Calculated properties

Sr2ZnH6 (Fm-3m) by r2SCANh → formation energy per atom -0.44 eV/atom
SrPd9SbP4 (#186) by DFT (r2SCAN) → formation energy per atom -0.59 eV/atom
CaZnSi (#194) by phonons alone in r2SCAN, at 300 K → electronic mean free path ℓ at T = 300 K calculated with r²SCAN 18.0 nm
YPS (#11) by r2SCAN+rVV10 → density 4.31 g/cm³, energy above the convex hull of competing phases 14 meV atom⁻¹, atomization energy per atom 5.48 eV/atom, DOS at EF 0.01 per eV per atom
K2(IO3)(NO3) (#146) by DFT (r2SCAN) → density 2.93 g/cm³, energy above the convex hull of competing phases 58 meV atom⁻¹, atomization energy per atom 3.45 eV/atom
TlMnF3 (Pm-3m), on the lattice of KMnF3 by DFT (PBEsol) → computed band gap 0.59 eV
HfNbN (#156) by PW91 → volume per atom 14.6 Å³/atom
CuIn2S3I (#8) by r2SCAN+rVV10 → computed band gap 0.66 eV
B5PSe2S2 (#156) by hybrid DFT (HSE06) → computed minimum vertical gap between the valence and conduction bands 3.57 eV
rock-salt RbBr (Fm-3m) by DFT (PBEsol) → isotropic shear modulus μ (Hill approximation) 6.95 GPa, Hill-averaged Young's modulus 17.87 GPa, c11 33.48 GPa, c12 4.15 GPa, c44 3.99 GPa, Poisson's ratio (Hill) 0.286 [observed: shear modulus = 6.5 GPa (298 K, Hill average of single-crystal elastic constants, ultrasonic), Young's modulus = 17 GPa (polycrystal, 298 K), C11 = 31.63 GPa (NaCl type, single crystal, 298 K, adiabatic), C12 = 5 GPa (cubic, single crystal, 300 K), C44 = 3.8 GPa (295 K), Poisson's ratio = 0.267 (298.15 K)]
BaCd2I6 (#164) by HSE06+D3 → computed minimum vertical gap between the valence and conduction bands 3.31 eV, density 5.47 g/cm³, energy above the convex hull of competing phases 100 meV atom⁻¹
Ir2PtNiSi4 (#6) by DFT (PBEsol) → formation energy per atom -0.73 eV/atom
La2TaNbO8 (P2) by DFT (PBEsol) → static εr 17.5
EuNb4O6 (P4/mmm) by DFT (r2SCAN) (remark: the magnetic order is undecided) → magnetic moment per atom 0.62 μ_B/atom
ordered CoGe1.75Si0.25 (#5) by DFT (PBE) → formation energy per atom -0.18 eV/atom
Mn2CrI7 (C2) by r2SCAN+U → magnetic moment per atom 1.30 μ_B/atom